First-principles data

Cr₂Na₃P₃S₁₂ (P2₁/c, #14)
functional: r2SCAN
largest spin magnetic moment in an atom-centered sphere: 2.72 Bohr magnetons
energy of the most stable non-altermagnetic spin configuration with respect to the most stable altermagnetic one: -0.3 meV per magnetic atom

sodium ferrate(IV) (P1̄, #2)
functional: r2SCAN
largest spin magnetic moment in an atom-centered sphere: 2.84 Bohr magnetons
expt.: ordered moment 3.36 μB (for Fe, give or take 0.12, at 2 K, by neutron diffraction, on a powder)